First-principles data

formula	space group	case	method	atomic volume [A^3/atom]	measured
Co2Y5Te	#140	-	r2SCAN	24.7	-
CoV2Ti2	#139	-	r2SCAN	13.9	-
beta′-MoO3	P21/c	-	r2SCAN	13.4	volume 13.18 Å³/atom (diffraction)
C12H12MnN10O2S2	#14	-	r2SCAN+rVV10	11.1	-
K3ScSb2Se6	C2/m	-	r2SCAN+rVV10	27.8	-
ordered AlP0.5As0.5	#156	at a pressure of 0.5 GPa	r2SCAN	21.5	-
BeGeAsP	#9	-	r2SCAN	18.6	-
V(C4O4)F·2H2O	#14	-	r2SCAN+U+rVV10	9.9	volume 10.15 Å³/atom (295 K, diffraction)
Mn3NiLa4O12	#148	-	r2SCANh	11.7	-
Li3Tc4ON7	P63mc	-	r2SCANh	9.5	-
Pt3Ta	#221	-	EAM (force field)	15.8	Pt3Ta (Pmmn): volume 15.39 Å³/atom (diffraction)
TeO3	#194	-	r2SCAN	14.7	TeO3 (R-3c): volume 11.27 Å³/atom (diffraction)
FrHBr2	#15	-	r2SCAN+rVV10	39.3	-
HfSm3Tl3S8	#166	-	r2SCAN+rVV10	27.5	-
Sr2SbAsH2	Pm	-	GAM	26.0	-
ordered SnS1.75Te0.25	#160	-	PBEsol	24.3	-
LaAl3O6	Cmc21	-	r2SCAN+rVV10	11.8	-
CoPd2K2S4	#69	-	MACE-MPA-0 (machine-learned potential)	24.4	-
Sr2RuGa	R3m	+1.5% biaxial strain in the (0001) plane	PBEsol	32.4	-
Zn3La2Sc	#123	-	PET-MAD-S 1.6 (machine-learned potential)	23.3	-
Rb3Tl2InCl6	C2/m	-	r2SCAN+rVV10	33.6	-
Ga5WTi6	#12	-	r2SCAN	15.6	-
rutile-type ZrO2	-	(001) plane strained biaxially by +3%	rigid-ion Morse (force field)	13.3	unstrained ZrO2 (P21/c): volume 11.88 Å³/atom (diffraction)
6H-ZnS	P63mc	-3% uniaxial strain along [11-20]	SevenNet-l3i5 (machine-learned potential)	20.0	unstrained ZnS (10-layer polytype, P63mc): volume 19.76 Å³/atom (diffraction)